{"compound": "MnF3", "space_group": "P21/c", "expt.": "MnF3 (triclinic, distorted rhombohedral, P-1): density 3.66 g/cm³ (powder, X-ray diffraction)", "method": "r2SCAN+U", "density [g/cm³]": 3.58, "energy above competing phases [meV/atom]": -80}
{"compound": "hcp Hf", "space_group": "P63/mmc", "system": "at 4.5 GPa", "method": "DFT-PBE", "lowest optical phonon at the zone centre (negative if imaginary) [cm⁻¹]": 84.34}
{"compound": "PtZn", "space_group": "P4/mmm", "system": "on the lattice of NiZn", "method": "DFT-PBEsol", "mean distance to the nearest neighbour [Å]": 2.481, "mean distance from the Pt site to its 12 nearest neighbours [Å]": 2.543}
{"compound": "ScAuGe", "space_group": "P63mc", "system": "wavelength: 633, thickness: 10", "method": "DFT-PBEsol", "least plasma energy over polarisations [eV]": 1.22, "ratio of the second-greatest to the greatest of the three principal plasma energies": 1, "reflectance at 633 nm [%]": 54, "plasmonic quality −ε1/ε2 at 633 nm": 0.00, "lightness L*": 80, "redness a*": -2}
{"compound": "Al2PAs", "space_group": "P3m1", "method": "revTPSS", "volume [Å³/atom]": 22}
{"compound": "orthorhombic calcium palladium antimonide (Ca5Pd3Sb2)", "space_group": "Cmcm, #63", "method": "the learned potential PET-MAD, at its own relaxed structure and not DFT's", "volume, as a learned potential alone relaxes it [Å³ per atom]": 26.30, "formation energy, as a learned potential alone relaxes it [eV per atom]": -0.860, "energy above rivals, as a learned potential alone relaxes it [meV per atom]": 95}
{"compound": "tetragonal lithium gold indium germanide (Li4Au2InGe)", "space_group": "P-4m2, #115", "method": "DFT (r2SCAN)", "width of the hyperbolic range of photon energy [eV]": 0.00, "chroma C*": 45, "lightness L*": 87, "redness a*": -5, "yellowness b*": 45, "least plasma energy over polarisations [eV]": 5.36}
{"compound": "trigonal cesium platinum sulfide (Cs6PtS2)", "space_group": "P-3m1, #164", "method": "r2SCAN+rVV10", "formation energy [eV/atom]": -0.9}
{"compound": "tetragonal Re4Pt3 intermetallic", "space_group": "P4/mmm, #123", "method": "DFT (r2SCAN)", "density [g/cm³]": 19.74, "energy above competing phases [meV/atom]": 600, "cohesive energy [eV/atom]": 6.37, "states at Fermi level [per eV per atom]": 0.77}
{"compound": "hexagonal cadmium tantalum sulfide (CdTaS2)", "space_group": "P63/mmc, #194", "method": "r2SCAN+rVV10", "least plasma energy over polarisations [eV]": 2.90, "share of sunlight that a flat surface absorbs [%]": 55, "plasmonic quality −ε1/ε2 at 633 nm": 0.00, "reflectance at 633 nm [%]": 21, "transmittance of daylight through a film 10 nm thick [%]": 61, "contrast of the reflectance between polarisations at 633 nm [points]": 5}
{"compound": "orthorhombic BaIrIn2 intermetallic", "space_group": "Cmcm, #63", "method": "anisotropic Eliashberg theory in PBEsol", "superconducting temperature by anisotropic Eliashberg theory [K]": 0.2}
{"compound": "tetragonal TaRuRhCu intermetallic", "space_group": "P4mm, #99", "method": "DFT (r2SCAN)", "resistivity times mean free path, ρλ (in the basal plane) [10⁻¹⁶ Ω m²]": 13.32, "resistivity times mean free path, ρλ (along c) [10⁻¹⁶ Ω m²]": 22.61}
{"compound": "orthorhombic sodium zinc sulfide (Na2ZnS2)", "space_group": "Ibam, #72", "system": "temperature: 300, bands: hse06, carriers: holes, doping: 19", "method": "strained cells' levels (r2SCAN, without spin-orbit coupling)", "holes' deformation potential [eV]": 0.9}
{"compound": "β-PtO2", "space_group": "Pnnm, #58", "system": "temperature: 300", "method": "Boltzmann equation in PET-MAD (on a structure that the potential relaxed and DFT didn't)", "free path beyond which half of the heat is carried at 300 K by the Boltzmann equation in a learned potential [nm]": 72.3}
{"compound": "α-cristobalite SiO2", "space_group": "P41212, #92", "system": "neutral hydrogen at an interstitial site (H_i), O-rich limit, 24-atom supercell", "method": "DFT-PBEsol", "remark": "doubtful: it includes the strain energy of another functional's geometry", "formation energy [eV]": 2.4}
{"compound": "Rb2GeF6", "space_group": "P-3m1", "method": "DFT (r2SCAN)", "density [g/cm³]": 4.21, "energy above competing phases [meV/atom]": -64, "cohesive energy [eV/atom]": 4.16}
{"compound": "orthorhombic lutetium ruthenium telluride (Lu7Ru2Te2)", "space_group": "Imm2, #44", "method": "DFT-PBE", "net magnetic moment [μB/atom]": 0.0}
{"compound": "hexagonal palladium selenide (PdSe)", "space_group": "P63/mmc, #194", "method": "DFT-PBEsol", "remark": "doubtful: the k-mesh, or the interpolation on it, may be too coarse", "phonon-limited resistivity at 300 K [μΩ cm]": 38}
{"compound": "A15 V3Ir", "space_group": "Pm-3n", "method": "DFT-PBEsol", "lowest optical phonon at the zone centre (negative if imaginary) [cm⁻¹]": 136.8, "electron-phonon coupling constant λ": 0.329, "electrons' mean free path at 300 K [nm]": 5.479}
{"compound": "trigonal iron zirconium iodide (FeZrI)", "space_group": "P-3m1, #164", "system": "non-spin-polarized", "method": "r2SCAN+rVV10", "density [g/cm³]": 6.53, "cohesive energy [eV/atom]": 4.52, "states at Fermi level [per eV per atom]": 1.423}
{"compound": "rocksalt MgO", "system": "pressure: 6 GPa", "expt.": "MgO (Fm-3m) at ambient pressure: band gap 7.8 eV (direct)", "method": "DFT (r2SCAN)", "theoretical smallest direct gap [eV]": 5.902}
{"compound": "BaPtPbF", "space_group": "P4/nmm", "method": "DFT (r2SCAN)", "density [g/cm³]": 9.64, "cohesive energy [eV/atom]": 4.76, "states at Fermi level [per eV per atom]": 0.262}
{"compound": "Pb3Fe2F10", "space_group": "Immm", "method": "DFT (r2SCAN)", "density [g/cm³]": 7.10, "cohesive energy [eV/atom]": 4.20}
{"compound": "tetragonal Bi2O2Se", "space_group": "I4/mmm, #139", "system": "+2.25% equibiaxial strain in (001), other strain components zero", "method": "HSE06@PBE", "theoretical band gap [eV]": 0.9}
{"compound": "RbCaHfNbO6", "space_group": "F-43m", "method": "MACE-MPA-0 (machine-learned potential)", "lowest optical phonon at the zone centre (negative if imaginary) [cm⁻¹]": -171.3}
{"compound": "B3 ZnO", "system": "pressure: 12 GPa", "expt.": "ZnO (zinc blende, F-43m) at ambient pressure: band gap 3.27 eV", "method": "DFT (r2SCAN)", "theoretical smallest direct gap [eV]": 1.218}
{"compound": "trigonal RbLu(SO4)2", "space_group": "P-3m1, #164", "method": "DFT (r2SCAN)", "density [g/cm³]": 3.72, "energy above competing phases [meV/atom]": 13, "cohesive energy [eV/atom]": 5.04}
{"compound": "NiCuIn", "space_group": "I4mm", "method": "BLYP", "formation energy [eV/atom]": 0.1}
{"compound": "rhombohedral WS2", "system": "two-dimensional (2D) nanosheet, 3L", "expt.": "WS2 (R3m): surface ionisation energy 5.74 eV (film, 1 layer)", "method": "rev-vdW-DF2", "remark": "doubtful", "surface ionization energy [eV]": 5.3}
{"compound": "hexagonal Gd3ZnGa2Al3 intermetallic", "space_group": "P-62m, #189", "method": "DFT (r2SCAN)", "formation energy [eV/atom]": -0.6}
{"compound": "tetragonal gallium yttrium nitride (GaYN2)", "space_group": "P-4m2, #115", "method": "DFT-PBE", "volume [Å³/atom]": 15}
{"compound": "2H-SiC", "system": "(0001) plane strained biaxially by +1%", "method": "DFT-PBEsol", "strain normal to the (0001) plane [%]": -0.205}